Calculated properties

formula, symmetry, system, theory, remark, result, experiment
Mg5 Pb3 Rb2, "I4/mmm, no. 139", -, r2SCAN, -, wavelength of the reflectance dip 460 nm; reflectance at the dip 55 %, -
Ni1 Sn1, "P63/mmc, no. 194", -, LDA, -, density of states N(E) averaged over approximately EF ± 0.2 eV 0.501 states/eV per atom; Fermi-surface average of vF 7.244 10⁵ m/s, -
inverse spinel magnesium orthostannate, "Imma, no. 74", -, HSE06, -, net magnetization 0.0 μ_B/atom, -
In1 Nb2 Zn1, "I4/mmm, no. 139", -, r2SCAN, -, interband ε2 at 3 eV 21; interband ε2 at 5 eV 11, -
Al4 La2 O9, "Pbam, no. 55", -, r2SCAN, -, energy separation between the two highest valence bands 0.00 eV, -
O4 Ti1 V2, "Cmmm, no. 65", -, r2SCAN+U, -, E_form -2.6 eV per atom, -
monoclinic Pb2O3(100) with a fcc Al(110) overlayer, -, -, r2SCAN+rVV10 with HSE06 band edges, this method failed a lab check: a barrier's change between two metals on one substrate, n-type SBH 0.15 eV; p-type SBH 1.84 eV, -
LiNiO2, C2/m, -, r2SCAN+U, -, second-order elastic constant C44 67.2 GPa; second-order elastic constant C55 54.6 GPa; second-order elastic constant C66 94.6 GPa; second-order elastic constant C15 15.6 GPa; second-order elastic constant C25 -7.0 GPa; second-order elastic constant C35 6.0 GPa, -
Np1 O6 Te1 Tl1, "P1, no. 1", -, r2SCAN, -, energy separation between the two highest valence bands 0.46 eV, -
Ac2 Na1 O6 Os1, "P21/c, no. 14", -, r2SCAN, -, electron effective mass along a direction 26° from [101] 2.3 m_e; electron effective mass along the b axis 4.9 m_e; electron effective mass along a direction 10° from [10−1] 7.3 m_e, -
K3NaMo2O8, P-3m1, -, r2SCAN, -, bulk/shear modulus ratio 1.94; vl 4.07 km s⁻¹; sound velocity vT (shear mode) 2.25 km s⁻¹; mean acoustic wave velocity 2.51 km s⁻¹; Debye temperature 291 K; minimum phonon thermal conductivity 0.72 W/m-K, -
GdCrPoO6, P-31c, -, r2SCAN, -, mean local plus induced spin moment per Gd atom 6.99 μ_B; mean local plus induced spin moment per Cr atom 2.7 μ_B, -
C9H6DyN3O7, "P-1, no. 2", -, r2SCAN+rVV10 shifted to the HSE06 gap, -, static refractive index n(0) 1.81; high-frequency dielectric constant 3.27; index of refraction n for 589 nm light 1.87; optical anisotropy Δn in the long-wavelength limit 0.335; optical birefringence at 589 nm 0.394; Abbe number 15, -
ordered Hf0.5Zr0.5Si2, "Amm2, no. 38", -, r2SCAN, -, electronic density of states at the Fermi level N(EF) 0.21 per eV per atom, -
Li1 O2 Sb1, "P4/nmm, no. 129", -, mBEEF, -, cell volume per atom 14 Å^3/atom, -
PtAgSb, F-43m, -, r2SCAN, -, interband ε2 at 0.5 eV 16; interband ε2 at 0.75 eV 48; interband ε2 at 1 eV 29; interband ε2 at 1.25 eV 12; interband ε2 at 1.5 eV 6.6; interband ε2 at 2 eV 3.2, -
Ac1 O8 Rb1 W2, "C2/m, no. 12", -, r2SCAN, -, hole eff. mass (10° from bc-plane normal) 2.1 m_e; effective mass of holes at 10° to the c-axis 34 m_e; hole mass along the b-axis 35 m_e, -
Ca3 N2 Sn3 Sr4, "Cmmm, no. 65", -, r2SCAN, -, lightness (L*) 69; CIELAB a* -3; b* (CIELAB color) -1; CIELAB chroma C* 3, -
strontium thioaluminate (SrAl2S4), "Cccm, no. 66", -, HSE06, -, calculated bandgap energy 5.0 eV, -
Cu1 Rh2 Sn1, "P4/mmm, no. 123", -, r2SCAN, -, electronic density of states at the Fermi level N(EF) 0.49 per eV per atom, -
amorphous Ge42Sb23Se35, -, -, r2SCAN+rVV10, a learned potential made the glass; its conductivities tend to be high, "κ_min (Cahill-Pohl, 300 K) 0.37 W/m-K; Cahill–Pohl κ_min(T → ∞) 0.38 W/m-K; longitudinal sound velocity vl 2.93 km s⁻¹; transverse sound speed cT 1.66 km s⁻¹", -
Cu1 Pd12 Y4, "Im-3m, no. 229", -, r2SCAN, -, E_form -0.8 eV per atom, -
La6 N1 Te5, "C2/m, no. 12", -, r2SCAN+rVV10, -, resistivity–mean free path product along the worst axis 27.4 ×10⁻¹⁶ Ω m², -
As4 La2 Rh3 Ti1, "P-4m2, no. 115", -, r2SCAN, -, mean Bader atomic volume of lanthanum 21.3 Å³; mean Bader atomic volume of titanium 11.9 Å³; mean Bader atomic volume of rhodium 19.3 Å³; mean Bader atomic volume of arsenic 19.7 Å³, -
4H-silicon carbide, "P63mc, no. 186", "Sr_C, site 2a at 0 0 0.19", r2SCAN with HSE06 band edges, further charges may be stable, "E_ZPL (hole capture, initial charge +2) 1.64 eV; structural relaxation energy after a defect of charge +2 captures a hole 0.30 eV; mean phonon energy ħω for hole capture at q = +2 81 meV; lower bound to the Huang-Rhys S factor for hole capture at a centre in charge state +2 3.7; crossing-point barrier for nonradiative multiphonon hole capture by the center in charge state +2 1.51 eV; luminescence band maximum for radiative capture of a hole by the defect with charge +2 1.34 eV", -
Bi2 Mg1 Te4, "R-3m, no. 166", -, r2SCAN+rVV10, -, calculated smallest same-k valence-to-conduction gap with SOC 0.22 eV, -
Ga2 Li1 Pt1, "Fm-3m, no. 225", -, r2SCAN, "metallic, and in good metals electrons carry most of the heat", electronic thermal conductivity LσT at 300 K (Wiedemann–Franz) 68 W/m-K; bulk/shear modulus ratio 3.59; vl 4.08 km s⁻¹; sound velocity vT (shear mode) 1.84 km s⁻¹; mean acoustic wave velocity 2.07 km s⁻¹; Debye temperature 255 K; minimum phonon thermal conductivity 0.74 W/m-K, -
Sr2PdPtIn4, Amm2, -, r2SCAN, -, interband ε2 at 0.5 eV 44; interband ε2 at 0.75 eV 32; interband ε2 at 1 eV 30; interband ε2 at 1.25 eV 28; interband ε2 at 1.5 eV 18; interband ε2 at 2 eV 15, -
rock-salt MgS, Fm-3m, -, LDA, -, cell volume per atom 17 Å^3/atom, volume = 17.61 Å³/atom (diffraction)
PbNbS2, P63/mmc, -, r2SCAN, -, interband ε2 at 0.5 eV 14; interband ε2 at 0.75 eV 9.2; interband ε2 at 1 eV 8.4; interband ε2 at 1.25 eV 4.2; interband ε2 at 1.5 eV 13; interband ε2 at 2 eV 10, -
Al1 Cd2 In3 O8, "R-3m, no. 166", -, r2SCAN, -, cell length a 6.423 Å; c 15.27 Å; theoretical density 6.614 g/cc; avg. NN distance rNN 2.060 Å, -
beta-sodium ferrite, -, -, HSE06, -, net magnetization 0.0 μ_B/atom, "NaFeO2 (R-3m): saturation moment per atom = 1.25 μB (in a saturating field, pulsed-field magnetization to 25 T)"